DFT (r2SCAN) run on Ba2AgIn2 (C2/m) finished: volume-normalised absorption cross-section of a small spherical particle in water over 400–700 nm = 17 μm²/μm³, volume-normalised absorption cross-section of a small spherical particle in water over 700–1350 nm = 5.2 μm²/μm³
r2SCAN+rVV10 run on AuBr (F-43m) finished: density = 7.97 g/cm3, energy relative to competing phases = 346 meV atom⁻¹, cohesive energy Ec = 2.42 eV atom⁻¹, N(EF) = 0.02 per eV per atom [measured: AuBr (phase not stated): cohesive energy = 494 kJ/mol (heats of formation); AuBr (tetragonal): density = 8.2 g/cm³ (298 K)]
r2SCAN+U run on monoclinic double perovskite Sr2NiTeO6 finished: O 2p orbital occupancy per atom = 5.2, normalized first moment of the occupied O 2p projected density of states about the VBM = -2.10 eV
DFT (r2SCAN) run on BaPd5P2 (Immm) finished: spectral reflectance R(λ) at 450 nm = 42 %, spectral reflectance R(λ) at 550 nm = 42 %, spectral reflectance R(λ) at 633 nm = 40 %, spectral reflectance R(λ) at 650 nm = 41 %
hybrid DFT (HSE06) run on BaCuBSe3 (P21) finished: E_f = -0.93 eV atom⁻¹
r2SCAN + SOC run on ordered ZrTe0.5S1.5 (C2/m), hole-type charge carriers (remark: The undoped crystal's own electrons and holes change the coefficient by 10 μV/K or more up to 10¹⁹ per cm³ at 300 K, up to 10²⁰ at 600 K and up to 10²⁰ at 900 K, and the second set's often at heavier doping and lower temperature too. Those values hang on the gap, and on giving electrons and holes the same relaxation time. r2SCAN usually makes a gap too narrow. HSE06 gives these bands a gap of 0.39 eV) finished: (S²σ/τ)_max at T = 900 K subject to abs(S) ≥ 100 μV/K = 15 ×10¹⁰ W/(m K² s)
DFT (r2SCAN) run on FePt2Al4 (R-3m) finished: magnetization M = 0.00 μB/atom
DFT (r2SCAN) run on CoSbAs (Pmn21) finished: cell volume per atom = 17.7 Å³/atom
DFT (r2SCAN) run on Ca8Al (I4/mmm) finished: width of the hyperbolic frequency range = 0.00 eV, interband ε2 averaged over 800–2500 nm = 35
phonons at Γ and the response to a field (r2SCAN) run on YSc2N3 (P-3m1) finished: static relative permittivity supplied to AMSET = 59.2, effective polar-optical-phonon (POP) energy = 75 meV
DFT (PBEsol) run on SrRuSi3 (I4mm) finished: mean density of states in a window of roughly ±0.2 eV centred on EF = 0.464 states/eV per atom, G_VRH = 38.29 GPa, Hill-averaged Young's modulus = 102.7 GPa, elastic stiffness constant C11 = 124.7 GPa, elastic stiffness constant C12 = 95.47 GPa, elastic stiffness constant C13 = 88.42 GPa
MACE-MPA-0+D3(BJ) (machine-learned potential) run on dehydroxylated pyrophyllite (Al2Si4O11) (P-1) finished: cell volume per atom = 13.2 Å³/atom [measured: volume = 13.06 Å³/atom (diffraction)]
DFT (r2SCAN) run on Ba2CuAl7 (P-4m2) finished: CIELAB lightness = 81, color coordinate a* = 1, yellowness (b*) = -1, CIELAB chroma = 2
MACE-MPA-0 (machine-learned potential) run on MgHg2S3 (Cc), -1.2% uniaxial deformation along [010] finished: cell volume per atom = 25.6 Å³/atom
DFT (r2SCAN) run on Sm2Mn3Cu9P7 (P-6) finished: Sm 5d PDOS at EF (states/eV/Sm atom) = 0.15, Mn 3d PDOS at EF (states/eV/Mn atom) = 0.12, Cu 3d PDOS at EF (states/eV/Cu atom) = 0.035, P 3p PDOS at EF (states/eV/P atom) = 0.094
r2SCAN+rVV10 run on AmAtF (P4/nmm) finished: average QTAIM atomic volume of Am = 22.6 Å³, average QTAIM atomic volume of At = 46.8 Å³, average QTAIM atomic volume of F = 12.9 Å³